{"compound": "Sc4Ir7As6", "space_group": "Im-3m", "system": "helium interstitial defect", "method": "revTPSS", "remark": "in a cell of 17 atoms", "binding energy of a single interstitial He atom [eV]": -2.18, "lattice volume expansion due to a single helium interstitial [Å³]": 6.5}
{"compound": "CaFeO2Cl", "space_group": "C2/m", "system": "(001) face, Cl-terminated, with Ca beneath, from the bulk band edges", "method": "r2SCAN+U", "E_vac − E_CBM [eV]": 3.52}
{"compound": "YInPo2", "space_group": "R-3m", "method": "r2SCAN+rVV10", "⟨q_Bader⟩(Y) [e]": 1.76, "⟨q_Bader⟩(In) [e]": 0.49, "⟨q_Bader⟩(Po) [e]": -1.13}
{"compound": "Ca2Nb2O7", "space_group": "P21", "method": "r²SCAN", "electron Fröhlich parameter αe": 4.25, "binding energy of the electron polaron [meV]": 314, "averaged LO-phonon energy ELO [meV]": 71}
{"compound": "PtAuZn2", "space_group": "Pmmm", "method": "r²SCAN", "average QTAIM atomic volume of Pt [Å³]": 18.6, "average QTAIM atomic volume of Au [Å³]": 19.1, "average QTAIM atomic volume of Zn [Å³]": 10.8}
{"compound": "Pd12InSb3", "space_group": "P4/mmm", "method": "r²SCAN", "ρλ along the worst axis [×10⁻¹⁶ Ω m²]": 28.6}
{"compound": "EuMnOS", "space_group": "P63mc", "method": "r²SCAN", "electron DOS mass mde [m0]": 1.8, "effective conduction band density of states (300 K) [per cm³]": 6.2e+19, "spacing of the two lowest conduction bands in the spin channel of the CBM [eV]": 0.00, "hole mass [m0]": 45, "DOS effective mass m*_DOS (holes) [m0]": 30, "Nv at 300 K [per cm³]": 4.2e+21}
{"compound": "LiSr3RuO6", "space_group": "R-3c", "method": "r²SCAN", "m* of holes parallel to the (001) plane [m0]": 8.3, "hole effective mass along [001] [m0]": 11}
{"compound": "Gd5Si3", "space_group": "P63/mcm", "method": "r²SCAN", "average QTAIM atomic volume of Gd [Å³]": 21.1, "average QTAIM atomic volume of Si [Å³]": 33.0}
{"compound": "ZnSiAs2", "space_group": "R3m", "system": "-1% biaxial strain in the (11-20) plane", "method": "HSE", "computed energy gap [eV]": 0.00, "experiment": "unstrained ZnSiAs2 (I-42d): band gap = 1.7 eV"}
{"compound": "Ga2AlB2P5", "space_group": "Cm", "system": "(010) face, 3.5 Å film", "method": "r²SCAN", "surface ionization energy [eV]": 5.82}
{"compound": "MgHg2Cl6", "space_group": "C2/m", "method": "DFT-LDA", "computed lowest direct bandgap [eV]": 2.242}